First-principles data

MoOCl4 (molybdenum oxytetrachloride) (space group P-1, No. 2) by r2SCAN+rVV10 → volume 23.7 A^3/atom
purple gold (AuAl2), +1% biaxial strain parallel to (001) by EAM (force field) → volume 19.7 A^3/atom [experimental value: unstrained AuAl2 (Fm-3m): volume = 18.00 Å³/atom (diffraction)]
KFe2F6 (space group C2/m, No. 12) by r2SCAN+rVV10 → volume 15.1 A^3/atom
phase III potassium nitrate, P = 4 GPa by PET-MAD-S 1.6+D3(BJ) (machine-learned potential) → volume 12.5 A^3/atom [experimental value: KNO3 (R3m) at ambient pressure: volume = 15.92 Å³/atom (diffraction)]
Ti2CN (space group C2/m, No. 12) by GFN1-xTB (tight binding) → volume 9.5 A^3/atom
LiI (space group Fm-3m), +1% uniaxial strain along [001] by DFT-PBE → volume 27.8 A^3/atom [experimental value: unstrained LiI (Fm-3m): volume = 27.00 Å³/atom (diffraction)]
ordered PbTe0.25Se0.75 (space group Pm-3m, No. 221) by DFT-PBEsol → volume 29.8 A^3/atom
CsCl-type LuAu, +2% biaxial strain parallel to (001) by LAK → volume 22.6 A^3/atom [experimental value: unstrained LuAu (Pm-3m): volume = 21.35 Å³/atom (diffraction)]
Sr2H2IBr (space group P4mm) by DFT-r2SCAN → volume 24.4 A^3/atom
Ca2Ag2Sn2Te5 (space group P3m1, No. 156) by DFT-r2SCAN → volume 30.4 A^3/atom
TiSiSe (space group P4/nmm, No. 129) by DFT-PBEsol → volume 15.7 A^3/atom
BiRhSe2S (space group Pnma, No. 62) by r2SCAN+rVV10 → volume 22.3 A^3/atom
Mg2Ni3O8 (space group R-3m, No. 166), spin-restricted by r2SCAN+U → volume 9.7 A^3/atom
PtAu (space group R3m, No. 160) by DFT-r2SCAN → volume 16.4 A^3/atom
AlPO4 (aluminum phosphate) (space group C2/c, No. 15) by r2SCAN+rVV10 → volume 12.3 A^3/atom [experimental value: AlPO4 (P3121): volume = 12.89 Å³/atom (diffraction)]
AgTe3 (space group P21/c, No. 14) by DFT-r2SCAN → volume 34.8 A^3/atom [experimental value: AgTe3 (R3m): volume = 28.44 Å³/atom (diffraction)]
UNiAs2 (space group P4/nmm, No. 129) by DFT-r2SCAN → volume 18.3 A^3/atom
Zn5SbTe3Br (space group P1, No. 1) by DFT-r2SCAN → volume 28.6 A^3/atom
CoSbF8 (space group P-1, No. 2) by r2SCAN+U → volume 13.6 A^3/atom
LiBa4Bi3O12 (space group Im-3m, No. 229) by DFT-r2SCAN → volume 15.4 A^3/atom
gamma-titanium aluminide (space group P4/mmm, No. 123) by EAM (force field) → volume 16.7 A^3/atom
RbTlSe (space group P-43m, No. 215) by r2SCAN+rVV10 → volume 34.4 A^3/atom
NaCuF4 (space group P21, No. 4) by r2SCAN+rVV10 → volume 11.7 A^3/atom
rhombohedral Ir3Te8 by DFT-r2SCAN → volume 24.9 A^3/atom
ordered GaP0.5Sb0.5 (space group R-3m, No. 166) by DFT-PBEsol → volume 19.7 A^3/atom
SrSn2Si2 (space group P-3m1) by PET-OMAD-S (machine-learned potential) → volume 25.6 A^3/atom
K2SiTe4 (space group P-1, No. 2) by r2SCAN+rVV10 → volume 37.7 A^3/atom
fcc copper, -1.6% biaxial strain parallel to (001) by DFT-r2SCAN → volume 11.3 A^3/atom [experimental value: unstrained Cu (Fm-3m): volume = 11.60 Å³/atom (diffraction)]
CoSbO4 (space group P21/c, No. 14) by r2SCAN+U → volume 10.8 A^3/atom
CsNaLa2O4 (space group P2/m) by r2SCAN+rVV10 → volume 19.3 A^3/atom
InGaN2 (space group P3m1), -1% biaxial strain in the (0001) plane by DFT-PBE → volume 13.7 A^3/atom
B1 strontium sulfide by vdW-DF-cx → volume 27.2 A^3/atom [experimental value: volume = 27.27 Å³/atom (diffraction)]